Calculated properties

Within r2SCAN meta-GGA, NdPO4 in P6222, hexagonal (remark: 4f moments left out) is found to have a net moment of 0.0 μB per atom. CaHBO3 in P21, monoclinic was studied in r2SCAN+rVV10, where its net moment equals 0.0 μB per atom. Within r2SCAN meta-GGA, Zr2CrFeGe2 in P21/m is found to have a largest atomic moment of 2.93 μB, a magnetisation of 0.00 T, a size of the spin polarisation at Fermi level of 0.0 % and a lead of parallel spins over the best other order of -114 meV per magnetic atom. Ca4Se3O in Pm-3m, cubic was studied in DFT (PBEsol), where its mean electronic relative permittivity equals 5.587, its long-wavelength refractive index (mean over directions) equals 2.364 and its birefringence (extraordinary less ordinary index) equals 0.000. NaEuYF6 in P3, trigonal was studied in r2SCAN meta-GGA, where its density equals 5.35 g/cm³, its energy above competing phases equals -3 meV/atom and its cohesive energy equals 5.45 eV/atom. Si4GeC3 in P-43m, cubic was studied in DFT (PBE), where its energy of mixing from SiC and SiGe in the F-43m structure equals 408.1 meV/atom. Within r2SCAN+rVV10, YMgAgP2 in P3m1, trigonal is found to have a density of 4.67 g/cm³, an energy above competing phases of 30 meV/atom and a cohesive energy of 4.29 eV/atom. Within r2SCAN+U, Fe2O3 in P-1, triclinic is found to have a largest atomic moment of 3.97 μB, a magnetisation of 0.00 T and a lead of parallel spins over the best other order of -188.6 meV per magnetic atom. Experimentally, Fe2O3 (α, corundum, R-3c) has an ordered moment of 5 μB (for Fe). Experimentally, Fe2O3 (γ, inverse spinel, Fd-3m) has a saturation magnetisation of 0.519 T. B2 CoAl in Pm-3m was studied in DFT (PBE), where its bulk modulus equals 180 GPa. Experimentally, it has a bulk modulus of 162 GPa. Pd2CuAu in P3m1, trigonal (on the lattice of Pd2CuIn) was studied in DFT-LDA, where its mean Fermi velocity equals 3.693 10⁵ m/s. cubic Na2S was studied in HSE06 hybrid DFT, where its calculated band gap equals 3.6 eV. Within rev-vdW-DF2, Li2Ba2LaN3 in P3m1 is found to have an energy of formation of -0.7 eV per atom. scheelite-type RbReO4 was studied in DFT (PBE), where its density equals 4.57 g/cm³, its energy above competing phases equals -257 meV/atom and its cohesive energy equals 5.47 eV/atom. Experimentally, it has a density of 4.99 g/cm³ (H0_4). Within PET-OMAD-S+D3(BJ) (machine-learned potential), CdZnS2 in P-4m2, tetragonal (+1.2% biaxial strain in the (001) plane) is found to have an energy relative to the unstrained cell of 1.218 meV/atom and a mean in-plane stress, positive in tension of 0.765 GPa. TiMo2CN2 in P-6m2, hexagonal was studied in DFT (PBEsol), where its density of states within about 0.2 eV of the Fermi level equals 0.355 states/eV per atom, its shear modulus (Hill average) equals 238.3 GPa, its Young's modulus (Hill average) equals 581.6 GPa, its elastic constant C11 equals 635.6 GPa, its elastic constant C12 equals 216.0 GPa and its elastic constant C13 equals 147.3 GPa. hemimorphite (Zn4Si2O7(OH)2·H2O) was studied in DFT (PBE), where its density equals 3.34 g/cm³, its energy above competing phases equals 17 meV/atom and its cohesive energy equals 4.41 eV/atom. Experiment gives it a density of 3.47 g/cm³ (hemimorphite, from specific gravity). Ti2RuCu in P4mm, tetragonal was studied in DFT-LDA, where its density of states within about 0.2 eV of the Fermi level equals 0.957 states/eV per atom and its mean Fermi velocity equals 2.681 10⁵ m/s. Within rSCAN, zinc-blende ZnS is found to have a volume of 20 Å³ per atom. As measured, it has a volume of 20.51 Å³/atom (diffraction). PtNiGeSi in P4mm, tetragonal was studied in WC, where its density of states within about 0.2 eV of the Fermi level equals 0.284 states/eV per atom. Within DFT (PBE), TaIrBe in Pnma, orthorhombic is found to have a net moment of 0.0 μB per atom. NbH2 in Fm-3m, cubic (on the lattice of VH2) was studied in revPBE, where its calculated band gap equals 0.0 eV. Within r2SCAN meta-GGA, Cs2LiAlF6 in R-3m is found to have a density of 4.46 g/cm³, an energy above competing phases of 20 meV/atom and a cohesive energy of 4.62 eV/atom. Within r2SCAN+rVV10, B2 CsCl is found to have a bulk modulus of 21 GPa. Measurements on CsCl (Pm-3m) find a bulk modulus of 17.12 GPa (CsCl structure, Murnaghan fit to 45 kbar, piston displacement compression). KCuS in Cmcm, orthorhombic was studied in HSE06 hybrid DFT, where its calculated least direct gap equals 3.44 eV. Within r2SCAN meta-GGA, TiNbC2 in P63/mmc, hexagonal is found to have a density of 6.40 g/cm³, a cohesive energy of 7.36 eV/atom and a states at Fermi level of 0.485 per eV per atom. SnBrCl in Amm2, orthorhombic was studied in HSE06 hybrid DFT, where its calculated least direct gap equals 3.41 eV and its calculated band gap with spin-orbit coupling equals 3.25 eV. Within r2SCAN meta-GGA, LaFeAsO in P4/nmm, tetragonal is found to have a mean electron mass of 0.88 electron masses. CaPb2F6 in I4/mmm was studied in r2SCAN meta-GGA, where its energy of formation equals -3.1 eV per atom. Within PBE+D3(BJ), a sheet of CuSnO2 in P4mm (3 layers) is found to have a cleavage energy of 0.4 J/m². ThOs2Sn in Fm-3m, cubic was studied in r2SCAN meta-GGA, where its volume equals 20 Å³ per atom. Li2Br3O2(ClO2) in P1, triclinic was studied in r2SCAN+rVV10, where its net moment equals 0.0 μB per atom. CaMg2N2 in P-3m1, trigonal (-1.6% biaxial strain in the (0001) plane) was studied in DFT (PBEsol), where its transverse speed of sound in a polycrystal equals 5.134 km/s and its elastic Debye temperature equals 724.4 K.